Calculated properties

r2SCAN+rVV10 gives LiCsO in #64 a me*[001] of 0.60 m₀, an electron m* (∥ b) of 0.61 m₀ and an electron m* (∥ a) of 2.9 m₀. DFT-HSE06 predicts that In₂AuAgSe₄ in #82 has a calculated band gap of 0.41 eV. Experimentally, BiTe (P-3m1) has a formation enthalpy of -34 kJ/mol (298 K, EMF of concentration cells). optB86b-vdW gives bismuth monotelluride (BiTe) in #123 (remark: doubtful: it includes the strain energy of another functional's geometry) an E_form of -0.07 eV atom⁻¹. r2SCAN+rVV10 gives C7H3NO4Zn in Pna21 an elastic constant C11 of 23.4 GPa, an elastic constant C12 of 22.3 GPa, an elastic constant C13 of 19.9 GPa, an elastic constant C22 of 36.6 GPa, an elastic constant C23 of 33.6 GPa and an elastic constant C33 of 99.8 GPa. DFT-r2SCAN predicts that NiHoGe in #62 has a Drude plasma energy ħΩ_p of 3.62 eV, an rms band velocity at the Fermi level of 4.04 ×10⁵ m/s, a figure of merit ρ0λ of 16.0 ×10⁻¹⁶ Ω m², a smallest intraband plasma frequency of 3.20 eV, a largest intraband plasma frequency of 4.32 eV and a product of resistivity and electron mean free path along the most favourable axis of 10.9 ×10⁻¹⁶ Ω m². DFT-r2SCAN predicts that Gd-155 Mossbauer data on Ga₂Sc₂Gd₂O in #139 has a Gd Mössbauer isomer shift with respect to a source in SmPd₃ of 0.44 mm/s, a nuclear quadrupole coupling constant of gadolinium of 2.75 mm/s, a Vzz(Gd) of 6.24 ×10²¹ V/m² and a Gd quadrupolar asymmetry parameter ηQ of 0.00. DFT-HSE06 gives Ce₂O₂Cl₅ in #65 (remark: doubtful: it includes the strain energy of another functional's geometry) an E_form of -2.25 eV atom⁻¹. DFT-HSE06 gives Al₂BP₂As in #119 (+1% uniaxial strain along [100]) a calculated band gap of 1.43 eV. r2SCAN+U gives CrBaSbO₆ in #149 a calculated smallest direct gap of 1.07 eV and a calculated band gap in the presence of spin-orbit coupling of 1.01 eV. DFT-r2SCAN gives Sn substituting for Co in Co8PdS8 in I4/mmm (1 in 16) a D(E) averaged from about 0.4 eV below to about 0.4 eV above EF of 0.624 states/eV per atom. DFT-r2SCAN predicts that Sn₂Ru₂BaB in #123 has a Ru quadrupolar coupling magnitude of 44.1 MHz, a maximum ruthenium nuclear quadrupole resonance (NQR) frequency of 11.9 MHz, a Vzz(Sn) of 3.78 ×10²¹ V/m², a Sn quadrupolar asymmetry parameter ηQ of 0.00, a Vzz(B) of 2.02 ×10²¹ V/m² and a B quadrupolar asymmetry parameter ηQ of 0.00. r2SCAN+U predicts that CoZn₂Ac₃O₉ in #164 has a calculated band gap in the presence of spin-orbit coupling of 0.00 eV. DFT-r2SCAN predicts that the 151Eu Mössbauer spectrum of EuGa4 in I4/mmm has a Eu Mössbauer shift δ (w.r.t. EuF₃) of -11.1 mm/s, a nuclear quadrupole coupling constant of europium of 4.11 mm/s, a Vzz(Eu) of 3.27 ×10²¹ V/m² and a Eu quadrupolar asymmetry parameter ηQ of 0.00. DFT-r2SCAN gives Zn₂Pt₃Rh₃ in #47 a volume-normalized absorption cross section of a small nanosphere in water (400–700 nm) of 15 μm²/μm³ and a volume-normalized absorption cross section of a small nanosphere in water (700–1350 nm) of 2.4 μm²/μm³. DFT-r2SCAN predicts that Zn₂Au₆Mn in #12 has a N(EF) with SOC of 0.27 per eV per atom. r2SCAN+U gives K₂Mn₃(SO₄)₃(OH)₂·2H₂O in #36 a hole eff. mass (c direction) of 10 m₀. r2SCAN shifted to the HSE06 gap gives Li₁₀N₃At in #187 a calculated onset–gap separation (E_onset − E_gap) of 0.26 eV, a photon energy at which the direct absorption coefficient reaches 10 μm⁻¹ of 3.09 eV, an optical absorption coefficient for vertical transitions at a wavelength of 589 nm of 0.00 per μm and an ideal solar conversion efficiency of a 0.5 micron thick PV cell without phonon-assisted absorption of 8.7 %. r2SCAN+rVV10 predicts that I41/a CaMoO4(001) on Ia-3 In2O3(100) has a W_sep of 1.17 J m⁻², a smallest cross-interface atomic separation of 2.22 Å and an interfacial dipole of -0.654 eV. r2SCAN with HSE06 band edges gives lithium at an interstitial site in monazite-type strontium selenate (in equilibrium with the phases into which the crystal would decompose) (remark: further charges may be stable) a defect formation enthalpy with the Fermi energy at midgap of 0.16 eV. DFT-r2SCAN predicts that TbCoSn2 in P-1 (remark: metallic, and in good metals electrons carry most of the heat) has a Pugh ratio (K/G) of 2.42, a vl of 3.81 km s⁻¹, a transverse wave speed cT of 1.97 km s⁻¹, a vm of 2.20 km s⁻¹, a θ_Debye of 234 K and a κ_min of 0.55 W/m·K. DFT-r2SCAN predicts that amorphous Si71Sr19Ta10 oxynitride with 33% N (remark: a learned potential made the glass) has an energy of formation (E_form) of -2.307 eV atom⁻¹. In experiments on Na3AlF6 (P21/c), the formation enthalpy is -3283 kJ/mol, or -3.4028 eV/atom (cryolite, 298.15 K). SCAN predicts that Na3AlF6 in P21/c has an E_form of -3.44 eV atom⁻¹. r2SCAN+rVV10 and HSE06 gives Sr2MnAs2 in Cmc21 (remark: signs depend on the cell's orientation) a piezo coefficient d15 of -1.9 pC/N, a piezo coefficient d24 of -14.9 pC/N, a piezo coefficient d31 of 0.1 pC/N, a piezo coefficient d32 of -12.3 pC/N and a piezo coefficient d33 of 14.2 pC/N. optB88-vdW gives Au4CuIn5 in P3m1 (remark: doubtful: it includes the strain energy of another functional's geometry) an E_form of 0.07 eV atom⁻¹.